First-principles data

CaSnC2O6 (R-3) was studied in DFT (LDA), where its c13 equals 73.41 GPa, its c33 equals 79.61 GPa, its c44 equals 30.17 GPa, its Voigt-Reuss-Hill Poisson ratio ν_VRH equals 0.365, its polycrystalline longitudinal elastic wave velocity vl equals 5.721 km s⁻¹ and its vt (polycrystal) equals 2.636 km s⁻¹.

Ca3STe2 (P-3m1) was studied in DFT-PBEsol, where its c13 equals 31.26 GPa, its c33 equals 75.94 GPa, its c44 equals 37.33 GPa, its Voigt-Reuss-Hill Poisson ratio ν_VRH equals 0.237, its polycrystalline longitudinal elastic wave velocity vl equals 4.595 km s⁻¹ and its vt (polycrystal) equals 2.696 km s⁻¹.

Within rVV10, Ge6SSeTe4 (P3m1) is found to have a c13 of 22.01 GPa, a c33 of 36.55 GPa, a c44 of 20.50 GPa and a Voigt-Reuss-Hill Poisson ratio ν_VRH of 0.272.

Within DFT-PBEsol, CdBe5S4Te2 (P3m1) is found to have a c13 of 36.32 GPa, a c33 of 172.5 GPa, a c44 of 33.37 GPa, a Voigt-Reuss-Hill Poisson ratio ν_VRH of 0.262, a polycrystalline longitudinal elastic wave velocity vl of 5.577 km s⁻¹ and a vt (polycrystal) of 3.169 km s⁻¹.

Ti2WIn (P4/mmm) was studied in HSE03+SOC, where its c13 equals 103.8 GPa, its c33 equals 192.7 GPa, its c44 equals 76.10 GPa, its Voigt-Reuss-Hill Poisson ratio ν_VRH equals 0.289, its polycrystalline longitudinal elastic wave velocity vl equals 5.081 km s⁻¹ and its vt (polycrystal) equals 2.769 km s⁻¹.

Within DFT (r2SCAN), Pt2Co3 (R-3m) is found to have a c13 of 138.7 GPa, a c33 of 398.5 GPa, a c44 of 81.99 GPa, a largest atomic spin magnetic moment of 2.066 μ_B, a Voigt-Reuss-Hill Poisson ratio ν_VRH of 0.302 and a polycrystalline longitudinal elastic wave velocity vl of 5.084 km s⁻¹.

Within hybrid DFT (HSE06), Fe5W3 (R32) is found to have a c13 of 166.3 GPa, a c33 of 254.0 GPa, a c44 of 122.1 GPa, a largest atomic spin magnetic moment of 3.022 μ_B, a Voigt-Reuss-Hill Poisson ratio ν_VRH of 0.332 and a polycrystalline longitudinal elastic wave velocity vl of 4.736 km s⁻¹.

YNiCuZn (R3m) was studied in DFT-PBEsol, where its c13 equals 56.51 GPa, its c33 equals 115.8 GPa, its c44 equals 31.49 GPa, its intraband plasma frequency ωp (isotropic average) equals 5.481 eV, its bare in-plane plasma frequency ωp,ab equals 6.156 eV and its Drude plasma energy ħω_p along the c axis equals 3.788 eV.

Within DFT-PBEsol, MoCo4 (I4/m) is found to have a c13 of 207.0 GPa, a c33 of 357.4 GPa, a c44 of 171.2 GPa, a largest atomic spin magnetic moment of 0.947 μ_B, a Voigt-Reuss-Hill Poisson ratio ν_VRH of 0.293 and a polycrystalline longitudinal elastic wave velocity vl of 6.425 km s⁻¹.

Within rVV10, Zr2MnFeIr2Al2 (P-4m2) is found to have a c13 of 136.6 GPa, a c33 of 279.9 GPa, a c44 of 91.56 GPa, a largest atomic spin magnetic moment of 1.028 μ_B, a magnetocrystalline anisotropy energy E_MCA (positive favors an easy axis) of -0.041 meV per atom and a magnetocrystalline anisotropy energy density (positive for an easy axis) of -0.425 MJ/m³.

ZnAl2SnN4 (I-4) was studied in DFT-PBEsol, where its c13 equals 139.8 GPa, its c33 equals 239.9 GPa, its c44 equals 134.5 GPa, its Voigt-Reuss-Hill Poisson ratio ν_VRH equals 0.278, its polycrystalline longitudinal elastic wave velocity vl equals 7.578 km s⁻¹ and its vt (polycrystal) equals 4.205 km s⁻¹.

Within DFT-PBEsol, V2MoIr (P4/mmm) is found to have a c13 of 231.0 GPa, a c33 of 313.6 GPa, a c44 of 113.9 GPa, a Voigt-Reuss-Hill Poisson ratio ν_VRH of 0.335, a polycrystalline longitudinal elastic wave velocity vl of 5.853 km s⁻¹ and a vt (polycrystal) of 2.917 km s⁻¹.

Within DFT (LDA), CO2 (R-3m) is found to have a c13 of 2.50 GPa, a c33 of 42.06 GPa, a c44 of 4.63 GPa and a Voigt-Reuss-Hill Poisson ratio ν_VRH of 0.294. Experimentally, CO2 (Pa-3) has a Poisson's ratio of 0.26 (80 K).

Ni3In (P63/mmc) was studied in DFT (r2SCAN), where its c13 equals 113.8 GPa, its c33 equals 302.8 GPa, its c44 equals 60.37 GPa, its largest atomic spin magnetic moment equals 0.328 μ_B, its Voigt-Reuss-Hill Poisson ratio ν_VRH equals 0.332 and its polycrystalline longitudinal elastic wave velocity vl equals 5.144 km s⁻¹.

Sr2NiO3Br (P4/nmm) was studied in DFT-PBEsol, where its c13 equals 15.84 GPa, its c33 equals 21.96 GPa, its c44 equals 16.10 GPa, its largest atomic spin magnetic moment equals 0.619 μ_B, its Voigt-Reuss-Hill Poisson ratio ν_VRH equals 0.204 and its polycrystalline longitudinal elastic wave velocity vl equals 3.700 km s⁻¹.

LiSnSb (P3m1) was studied in vdW-DF-C09 (remark: doubtful: it relaxed to a cell whose proportions differ from the given one's by over 8%), where its c13 equals 17.18 GPa, its c33 equals 28.19 GPa, its c44 equals 16.50 GPa and its Voigt-Reuss-Hill Poisson ratio ν_VRH equals 0.283.